Crystal & Space group & Case & measured & Method & Remark & Result \\
\hline
MgMoNi14 & P4/mmm & - & - & DFT-r2SCAN & - & net spin moment 0.43 Bohr magnetons per atom \\
Y3GeTe2 & P-3m1 & neutral interstitial hydrogen atom (H(i)), 24-atom supercell & - & DFT (LDA) & - & DOS near EF (about ±0.4 eV) 0.318 states/eV per atom \\
mercurous tungstate (Hg2WO4) & P21/c & - & - & r2SCAN with independent particles and HSE06's gap, where absorption reaches 1 per μm & by direct transitions alone, 0.19 eV above the indirect gap & threshold energy hν for an absorption coefficient of 1 per micron 3.54 eV \\
MgGa4O7 & C2/c & T = 600 K & - & DFT-r2SCAN & - & Λ_median of heat-carrying phonons 12 nm; median heat-carrier speed 2.7 km s⁻¹; median relaxation time τ of the heat carriers 3.8 ps \\
pyrite-type MgSe2 & - & interstitial hydrogen atom (H(i)) & - & DFT-HSE06 & - & (+1/−1) CTL above the VBM 1.12 eV; (+1/−1) CTL below the CBM 1.52 eV \\
Cs3GaO3 & C2/m & - & - & DFT-HSE06 & - & computed VBM–CBM gap 4.26 eV \\
SrPb4Se5 & I4/mmm & temperature: 600, bands: hse06, carriers: electrons, doping: 19 & - & strained cells' levels (r2SCAN, without spin-orbit coupling) & - & electron deformation potential 2.4 eV \\
Sc3Ru3SiP2 & P-62m & - & - & DFT-r2SCAN & - & plasma frequency 3.93 eV; rms Fermi velocity ⟨v_F²⟩^(1/2) 5.78 ×10⁵ m/s; electrical resistivity times electron MFP 19.4 ×10⁻¹⁶ Ω m²; minimum plasma frequency 1.23 eV; largest principal plasma frequency 6.58 eV; ρλ along the most favorable axis 7.20 ×10⁻¹⁶ Ω m² \\
MgZn3Hg2S5Se & Cm & - & - & DFT-HSE06 & - & computed VBM–CBM gap 1.65 eV \\
Cu2InGaSe2Te2 & C2 & -1.5% biaxial strain in the (001) plane & - & DFT-r2SCAN & - & cell length a 8.254 angstrom; length of lattice vector b 11.63 angstrom; c lattice constant 5.913 angstrom; density 5.907 g/cc; average nearest-neighbor distance 2.485 angstrom; minimum first-shell distance around Se 2.412 angstrom \\
Ca2Ir3Ga & R-3m & - & - & DFT-r2SCAN & - & ħω_p (intraband, unscreened) 3.46 eV; lowest unscreened intraband plasma energy over electric-field directions 3.13 eV; lowest plasmon energy 11.54 eV; Q_LSP (−ε′/ε″) at 633 nm 0.34; solar-weighted absorptance of an optically thick sample 36 %; visible light transmittance of a 10 nm film 22 % \\
TaRh & P4/mmm & - & - & MACE-MPA-0 (machine-learned potential) & - & lowest optical phonon frequency at Γ (imaginary shown as negative) 84.27 cm^-1 \\
YCuZnAs2 & P3m1 & (11-20) surface & - & DFT-r2SCAN & - & surface formation energy 0.90 J m-2 \\
inverse spinel magnesium indium sulfide & Imma & - & - & optB86b-vdW & in the model cell's axes, which needn't be the real crystal's & elastic modulus C11 119 GPa; elastic modulus C12 35.8 GPa; elastic modulus C13 61.0 GPa; elastic modulus C33 87.9 GPa; elastic modulus C44 37.9 GPa; elastic modulus C66 13.5 GPa \\
Cs2RbAuF6 & Fm-3m & - & - & DFT-HSE06 & - & computed VBM–CBM gap 3.11 eV \\
HfZnGa2 & P4/mmm & neutral hafnium vacancy defect (Vac(Hf)), 32-site supercell, all Δμ = 0 relative to the elemental phases & - & DFT-r2SCAN & - & formation energy E_f 1.94 eV \\
YZrCu4 & Pmmm & - & - & DFT-r2SCAN & - & real part of the dielectric function at 633 nm -15; dielectric loss factor ε″ at 633 nm wavelength 12 \\
CsTaPS6 & P21/c & - & - & r2SCAN+rVV10 shifted to the HSE06 gap & - & computed E_onset − Eg 0.10 eV; energy at which direct absorption first reaches 10 per micrometre 2.80 eV; 589 nm absorption coefficient due to k-conserving transitions 0.00 per μm; ideal solar cell efficiency for a 0.5 μm thick absorber with direct absorption only 9.7 % \\
potassium pentafluoroaluminate (K2AlF5) & P4/mmm & holes & - & HSE06+SOC & The holes are so heavy that they may hop rather than move in bands, which the calculation assumes & S at carrier concentration 1e+18 cm⁻³ and T = 300 K 762 μV/K; S at carrier concentration 1e+19 cm⁻³ and T = 300 K 564 μV/K; S at carrier concentration 1e+20 cm⁻³ and T = 300 K 366 μV/K; S at carrier concentration 1e+21 cm⁻³ and T = 300 K 176 μV/K \\
RuIr2Co & - & thin film exposing the (100) face, t_film ≈ 8 Å, surface ∥ parent {110}_tet, Pt replacing the outermost Ru & - & HISS & - & DOS near EF (about ±0.2 eV) 0.510 states/eV per atom; spin polarization near the Fermi level -27.27 %; largest atomic spin magnetic moment 2.426 μB \\
CaPdIn3 & Pnma & - & - & DFT-r2SCAN & - & Vzz at the Ca nucleus 1.68 ×10²¹ V/m²; EFG asymmetry parameter η at the Ca site 0.45; abs(CQ) for Ca 1.66 MHz; highest nuclear quadrupole resonance frequency of calcium 0.349 MHz; Vzz at the Pd nucleus 0.87 ×10²¹ V/m²; EFG asymmetry parameter η at the Pd site 0.28 \\
Fe5Si & P-3m1 & (0001) surface, ending in Si over Fe and, on the other side, ending in Fe over Fe and Fe & - & DFT-r2SCAN & - & surface energy averaged over both terminations 2.47 J m-2; directionally averaged mean tensile surface stress f 1.3 N/m \\
TiIrSn & Pnma & - & - & DFT-r2SCAN & - & plasma frequency 2.80 eV; rms Fermi velocity ⟨v_F²⟩^(1/2) 3.12 ×10⁵ m/s; electrical resistivity times electron MFP 20.7 ×10⁻¹⁶ Ω m²; minimum plasma frequency 2.73 eV; largest principal plasma frequency 2.91 eV; ρλ along the most favorable axis 19.9 ×10⁻¹⁶ Ω m² \\
magnesium tin nitride (MgSnN2) & I-42d & - & - & DFT-r2SCAN & - & density 5.09 g/cc; E_hull (compound itself excluded from the hull) 21 meV atom⁻¹; atomisation energy per atom 4.12 eV per atom \\
C28H20F4N6 & P21/m & at 1.5 GPa & C28H20F4N6 (P21/m) at ambient pressure: optical gap 0.81 eV (optical charge-transfer band) & HSE06+D3(BJ) & doubtful: the cell isn't fully relaxed & computed lowest direct bandgap 0.245 eV \\
barium ozonide (BaO6) & C2/c & - & - & DFT-r2SCAN & - & cell volume per atom 15.1 Å³ per atom \\
K2Cr2US6 & C2/m & - & - & DFT-r2SCAN & - & effective hole mass parallel to a 2.0 m_e; hole effective mass along the b axis 31 m_e \\
metacinnabar (mercury sulfide) & - & oxygen on the sulfur site (O(S)), optimal growth conditions for forming the defect & - & r2SCAN+rVV10 with HSE06 band edges & - & formation energy in the +2 charge state with the Fermi level at the valence band maximum 1.14 eV; formation energy in the 0 charge state with the Fermi level at the valence band maximum 1.48 eV; formation energy in the -1 charge state with the Fermi level at the valence band maximum 2.78 eV \\
Ta2Pt3Se8 & Pbam & - & - & DFT-r2SCAN & - & formation energy relative to the convex hull 0.0 meV atom⁻¹; atomisation energy per atom 4.83 eV per atom; density 8.63 g/cc; energy of formation including the spin-orbit interaction -0.720 eV per atom \\
CoPdCl4 & C2/c & - & - & DFT-HSE06 & - & computed VBM–CBM gap 2.80 eV \\
ordered Cd0.25Zn0.75O & P-43m & - & - & DFT-PBEsol & without LO-TO splitting & highest-frequency Γ mode without LO–TO splitting 510 cm^-1 \\
clathrate-I silicon & - & - & Si (Fd-3m): shear modulus 66.6 GPa (isotropic aggregate from single-crystal data), Young's modulus 163 GPa (single crystal, listed for {111} crack plane), Poisson's ratio 0.22 (298 K); Si (diamond, Fd-3m): bulk modulus 99 GPa; Si (phase not stated): density 2.33 g/cm³ (p+ diffused layer) & DFT-r2SCAN & - & shear modulus 49.9 GPa; elastic modulus (E) 125 GPa; Poisson's ratio 0.25; density 2.03 g/cc; bulk modulus 82.2 GPa; AU 0.02 \\